Calculated properties

SrO2 in I4/mmm was studied in r²SCAN0, where its enthalpy of formation equals -2.06 eV per atom. Measurements on it find a formation enthalpy of -633.6 kJ/mol (298 K, Kubaschewski thermochemical tables).

YLaN2 in Pna2_1 was studied in r2SCAN, where its enthalpy of formation equals -1.64 eV per atom.

Within r2SCAN, Mn3Ge5 in P-4n2 is found to have an enthalpy of formation of 0.04 eV per atom.

CaAu2Al in R-3m was studied in r2SCAN, where its enthalpy of formation equals -0.68 eV per atom.